F6K3Na2 (C2/m, no. 12) by DFT-r2SCAN => V/N 17.3 Å3/atom
AgCu4Ni (Amm2, no. 38) by PET-OMat-S (machine-learned potential) => enthalpy of formation 0.07 eV atom⁻¹
H3KO8S2 (P21/c, no. 14) by DFT-r2SCAN => energy separation between the two highest valence bands 0.00 eV
BaFe2LaO5 (P4/mmm, no. 123) by DFT-PBEsol => net magnetization 0.79 μB/atom
Yb (P63/mmc) by DFT-r2SCAN => CIELAB lightness L* 81, a* (CIELAB colour) 0.00, CIELAB yellow-blue coordinate b* -2, chroma in the CIE L*a*b* colour space 2
VPt2Al4 (R-3m) by DFT-r2SCAN => CIELAB lightness L* 69, a* (CIELAB colour) -3, CIELAB yellow-blue coordinate b* 0.00, chroma in the CIE L*a*b* colour space 3
CHfInZr (P-6m2, no. 187) by DFT-r2SCAN => G-modulus 95.1 GPa, tensile modulus 230 GPa, lateral contraction ratio ν 0.21, crystallographic density D_x 9.15 g/cm³, bulk modulus 132 GPa, universal anisotropic index 0.06
Ga2Se3TeZn (P1, no. 1) by r²SCAN+rVV10 => V/N 25.3 Å3/atom
Se2Si (P21/c, no. 14), P on the Si site, site 4e at 0.34 0.15 0.72 by r²SCAN+rVV10 with HSE06 band edges => PL FWHM (300 K, electron capture, initial charge +1) 0.46 eV
Co2GaMg2 (P4/mbm, no. 127) by DFT-r2SCAN => net magnetization 0.00 μB/atom
BeLaRbSe3 (Cmcm, no. 63) by r²SCAN+rVV10 => density of states effective mass for electrons 0.80 m0, effective DOS N_c (T = 300 K) 1.8e+19 per cm³, spacing of the two lowest CBs 0.21 eV, m_h 1.3 m0, valence-band density-of-states effective mass 3.4 m0, N_v at 300 K 1.6e+20 per cm³
Na8O18Si7 (R-3m, no. 166), ion: Cu, by: interstitial, directions: 1 by a search for hops corrected in HSE06 (with a learned potential, which alone relaxed some or all structures) (remark: here with no correction for the supercell's size) => lowest barrier to long-range interstitial Cu migration with the HSE06 hybrid functional 1.643 eV
chalcopyrite ZnGeP2 (I-42d) by PET-OMat, harmonic, on a structure that the potential relaxed and DFT didn't (remark: without LO-TO splitting) => highest optical phonon frequency at Γ 378 cm-1 [expt.: highest zone-centre phonon 399 cm⁻¹ (optical phonon spectroscopy)]
B7CrSc3 (Cmcm, no. 63) by DFT-r2SCAN => n(Sc 3d) per atom summed over filled states 1.8, mean energy of the filled scandium 3d states measured from the Fermi level -2.57 eV, n(Cr 3d) per atom summed over filled states 5.0, mean energy of the filled chromium 3d states measured from the Fermi level -2.31 eV, n(B 2p) per atom summed over filled states 2.6, mean energy of the filled boron 2p states measured from the Fermi level -3.92 eV
Ca4GaIn3 (P4/mmm, no. 123) by DFT-r2SCAN => principal component of the electric field gradient at the gallium site 1.19 ×10²¹ V/m², quadrupole asymmetry parameter for gallium 0.00, unsigned quadrupole coupling constant (QCC) of Ga 4.90 MHz, max. NQR freq. (Ga) 2.45 MHz
FHo4Na5O16Si4 (I-4, no. 82), at 300 K by DFT-r2SCAN => cutoff frequency for 50% of the phonon heat transport in 100 nm grains 55 cm-1, cutoff frequency for 90% of the phonon heat transport in 100 nm grains 233 cm-1
FeGeO3 clinopyroxene (C2/c, no. 15) by EV93 => net magnetization 0.80 μB/atom
indium arsenide/AlAs1−xSbx (x = 0.5625) heterojunction grown on InAs(001) by HSE06 with spin–orbit coupling => conduction band discontinuity ΔE_c (positive if higher in AlAs0.4375Sb0.5625) 1.084 eV, valence band discontinuity ΔE_v (positive if higher in InAs) -0.048 eV, computed band gap of InAs 0.300 eV, computed band gap of AlAs0.4375Sb0.5625 1.336 eV
CoGeTa (P-43m, no. 215) by DFT-r2SCAN => density of electronic states g(E) within roughly 0.4 eV on either side of the Fermi level 0.461 states/eV per atom, energy relative to the ordered F-43m structure 420.1 meV per atom
CaGe2LaPt5 (P4/mmm, no. 123) by DFT-r2SCAN => imaginary part of the interband dielectric function at 0.5 eV 64, imaginary part of the interband dielectric function at 0.75 eV 36, imaginary part of the interband dielectric function at 1 eV 26, imaginary part of the interband dielectric function at 1.25 eV 33, imaginary part of the interband dielectric function at 1.5 eV 42, imaginary part of the interband dielectric function at 2 eV 27
Cu3S4Ti (P-43m, no. 215) by DFT-r2SCAN => CIELAB lightness L* 66, a* (CIELAB colour) 8, CIELAB yellow-blue coordinate b* -14, chroma in the CIE L*a*b* colour space 16
c-In2O3, C–H defect pair (C_{O}–H_{i}) by PBE0 (remark: the host may rearrange around C_O–H_i(+5); C_O–H_i(+5) may not be converged; the host may rearrange around C_O–H_i(+3)) => (5+/3+) level relative to the valence band maximum 2.06 eV
IrPtVZn (P4mm, no. 99) by DFT-r2SCAN => unsigned quadrupole coupling constant (QCC) of Zn 2.14 MHz, max. NQR freq. (Zn) 0.641 MHz
Sc2Ti4Ga3C3 (C2/c) by DFT-r2SCAN => ρ × λ (worst axis) 65.9 ×10⁻¹⁶ Ω m²
O6OsPb2Tl2 (C2/m, no. 12) by DFT-r2SCAN => Tl 6s partial density of states at the Fermi level per eV per Tl atom 0.025, Tl 6p partial density of states at the Fermi level per eV per Tl atom 0.065, Pb 6s partial density of states at the Fermi level per eV per Pb atom 0.049, Pb 6p partial density of states at the Fermi level per eV per Pb atom 0.042, Os 5d partial density of states at the Fermi level per eV per Os atom 0.71, O 2p partial density of states at the Fermi level per eV per O atom 0.15
AgCCo3 (Pm-3m, no. 221) by DFT-r2SCAN (remark: doubtful) => K_0 191 GPa
Mg4AsSe2Cl (I4/mmm) by r²SCAN+rVV10 => enthalpy of formation -1.34 eV atom⁻¹
FeCo2Pt (I-4m2) by DFT-r2SCAN => enthalpy of formation -0.14 eV atom⁻¹
Mn2Cu5Ni5 (Pmm2), 1 + 1 superlattice by DFT (LDA) (remark: not the ground state) => density of electronic states g(E) within roughly 0.4 eV on either side of the Fermi level 0.936 states/eV per atom, spin polarisation in the vicinity of the Fermi level -16.54 %, highest spin magnetic moment among all atomic sites 3.393 μB
GeS4Sn3 (Pm, no. 6) by DFT-HSE06 => computed band-gap energy 1.13 eV [expt.: Ge0.25Sn0.75S (Pnma): band gap 1.27 eV (nanostructure, diffuse reflectance)]
1L germanium monosulfide contacted by nickel disilicide (111) by r²SCAN+rVV10 (remark: the sheet didn't stay whole) => unrelaxed work of separation W_sep 1.294 J/m2, equilibrium interlayer distance d_eq 2.263 Å, contact work function 4.702 eV, vacuum-level shift ΔE_vac upon sheet adsorption -0.210 eV
rhombohedral Sb2Te3 (R-3m) by r²SCAN+rVV10 => bulk/shear modulus ratio 1.53, longitudinal elastic wave velocity (v_l) 3.02 km s⁻¹, v_t 1.79 km s⁻¹, average sound velocity 1.98 km s⁻¹, characteristic Debye temperature Θ 184 K, theoretical minimum κ_L 0.36 W m-1 K-1 [expt.: longitudinal speed of sound 2.95 km/s (polycrystal, 300 K, resonant ultrasound), transverse speed of sound 1.75 km/s (polycrystal, 300 K, resonant ultrasound), mean speed of sound 1.85 km/s (powder, 20 K, Debye average from the Debye level in nuclear inelastic scattering), Debye temperature 160 K (trigonal, 80 K)]